MgZnTe2 (P-4m2)
functional: HSE
formation energy: -0.82 eV per atom

TlLuTe₂ (R-3m), at 300 K
functional: r2SCAN+rVV10
cubic forces at classical thermal displacements percent of harmonic: 22
four phonon percent of heat carrying phonons scattering: 18
tunnelling percent of conductivity: 6

amorphous Si77Y18B5 oxide
functional: r2SCAN+rVV10
remark: a learned potential made the glass
density: 2.81 g/cm³

C25H34O3 (P1)
functional: r2SCAN+rVV10
electron density of states mass: 13 m_e
effective density of conduction states at 300 K: 1.1e+21 per cm³
distance to the next conduction band: 1.28 eV
hole mass: 5.1 m_e
hole density of states mass: 5.7 m_e
effective density of valence states at 300 K: 3.4e+20 per cm³

ZnCdGa₄O₈ (C2/m)
functional: evGW0@r2SCAN
calculated smallest direct gap: 2.993 eV

ZrNiAl-type LaPdSn
functional: r²SCAN
states at the Fermi level: 0.24 per eV per atom

Ruddlesden–Popper Cs₂PbBr₄
functional: r2SCAN+rVV10
formation energy: -1.62 eV per atom

La2PtPdP2 (P-6m2), -1% biaxial strain in the (0001) plane
functional: r²SCAN
strain normal to the (0001) plane: 0.917 %

MgCdSe2 (P-4m2)
functional: r2SCAN+rVV10
electron effective mass: 0.18 electron masses

C₁₅H₁₇N₃O₂ (P2₁)
functional: r2SCAN+rVV10
mean Bader charge (C): 0.31 e
mean Bader charge (H): 0.06 e
mean Bader charge (O): -1.24 e
mean Bader charge (N): -1.03 e

KCo₂PdBr₈ (P-1)
functional: r2SCAN+U+rVV10 shifted to the HSE06 gap
calculated onset above band gap: 0.15 eV
onset of direct absorption at 10 per μm: 1.71 eV
direct absorption at 589 nm: 17 per μm
efficiency of an ideal solar cell 0.5 μm thick by direct absorption: 27.3 %

Sn₂SiC (P3m1), +2% uniaxial strain along [0001]
functional: r²SCAN
lowest optical phonon at the zone centre (negative if imaginary): 63.61 cm⁻¹

HfZr₃N₄ (P-3m1)
functional: revTPSS
magnetic moment: 0.00 μB per atom

CsLiSiAs₂ (Cmme)
functional: r2SCAN+rVV10
volume: 28.3 Å³ per atom

AgCd₂AlSe₄ (I-42m), mobile electrons
functional: r2SCAN+SOC
Seebeck coefficient at 300 K (doping 1e+18 per cm³): -241 μV/K
Seebeck coefficient at 300 K (doping 1e+19 per cm³): -86 μV/K
Seebeck coefficient at 300 K (doping 1e+20 per cm³): -24 μV/K

K₂CN₂ (C2/m), mobile electrons
functional: HSE06+SOC
Seebeck coefficient at 600 K (doping 1e+18 per cm³): -539 μV/K
Seebeck coefficient at 600 K (doping 1e+19 per cm³): -342 μV/K
Seebeck coefficient at 600 K (doping 1e+20 per cm³): -159 μV/K
Seebeck coefficient at 600 K (doping 1e+21 per cm³): -44 μV/K

BaZrTeO₆ (P312)
functional: r²SCAN
bulk modulus: 89 GPa

ZrIrGa₄ (Cmcm)
functional: r²SCAN
colour CIELAB (L*): 80
colour CIELAB (a*): 1
colour CIELAB (b*): 0.00
colour CIELAB (C*): 1

PtFe₂.₂₅Cu₀.₇₅ (Pm-3m), chemically disordered alloy
functional: r²SCAN
mean nearest neighbour distances (Pt–Cu): 2.63 Å
mean nearest neighbour distances (Pt–Fe): 2.64 Å
mean nearest neighbour distances (Cu–Cu): 2.60 Å
mean nearest neighbour distances (Cu–Fe): 2.64 Å
mean nearest neighbour distances (Fe–Fe): 2.64 Å

NiPtZn2 (Fm-3m)
functional: r²SCAN
unscreened plasma energy of free electrons: 6.63 eV
lowest plasmon: 13.98 eV
plasmonic quality −ε1/ε2 at 633 nm: 0.11
sunlight absorbed by an opaque piece: 35 %
daylight through a 10 nm film: 25 %
mean interband ε2 from 800 to 2500 nm: 21

Tl₅SbSe₄Cl₂ (Amm2)
functional: r2SCAN+rVV10
mean Bader basin volume (Tl): 32.7 Å³
mean Bader basin volume (Sb): 21.4 Å³
mean Bader basin volume (Se): 33.3 Å³
mean Bader basin volume (Cl): 30.9 Å³

SrTiIr₂Al (I-4m2)
functional: r²SCAN
quadrupole coupling size (Ti): 15.1 MHz
highest NQR line (Ti): 3.23 MHz
field gradient Vzz (Al): 0.66 ×10²¹ V/m²
field gradient's asymmetry (Al): 0.00
quadrupole coupling size (Al): 2.33 MHz
highest NQR line (Al): 0.699 MHz

LiGaCl4 (I-4)
functional: r2SCAN+rVV10
energy above hull: 6 meV/atom
cohesive energy: 3.31 eV/atom
density: 2.43 g/cm³

BaSr₂FeO₅ (Immm)
functional: optB86b-vdW+U
density of states within about 0.4 eV of the Fermi level: 0.192 states/eV per atom
spin polarisation near the Fermi level: 95.43 %
largest spin moment on one atom: 3.768 μB

La6SnBi5 (C2/m)
functional: r2SCAN+rVV10
states at the Fermi level per eV per atom of its element (La 5d): 0.28
states at the Fermi level per eV per atom of its element (La 4f): 0.092
states at the Fermi level per eV per atom of its element (Sn 5s): 0.002
states at the Fermi level per eV per atom of its element (Sn 5p): 1.64
states at the Fermi level per eV per atom of its element (Bi 6s): 0.002
states at the Fermi level per eV per atom of its element (Bi 6p): 0.38

K2NiAs2 (Cmcm)
functional: r2SCAN+rVV10
bulk modulus: 27 GPa

post-perovskite MgGeO3 (Cmcm), (110) surface, 10.8 Å film
functional: HISS+SOC
calculated band gap: 4.81 eV
experimental value: bulk MgGeO3 (Pbca): optical gap 5.68 eV (polycrystal, 295 K, diffuse reflectance)

Hf2(PO4)2(SO4) (Cc)
functional: r²SCAN
mean longitudinal polar phonon: 74 meV

BaMnPF (P4/nmm)
functional: r²SCAN
magnetic moment: 0.00 μB per atom

CsCaInSe3 (Cmcm)
functional: r2SCAN+rVV10
mean Bader charge (Cs): 0.81 e
mean Bader charge (Ca): 1.50 e
mean Bader charge (In): 1.03 e
mean Bader charge (Se): -1.11 e

Ni₇Cu (Fm-3m), on the lattice of Pd7Cu
functional: PBEsol+DMFT
largest lasting moment of a d shell in the paramagnet: 0.642 μB
largest instantaneous moment of a d shell: 1.053 μB
mass enhancement of the quasiparticles: 5.037

Fe4Pt4AlGa (P2/m)
functional: GGA-PBEsol
mean distance from Al to its 12 nearest neighbours: 2.662 Å
mean distance from Ga to its 12 nearest neighbours: 2.670 Å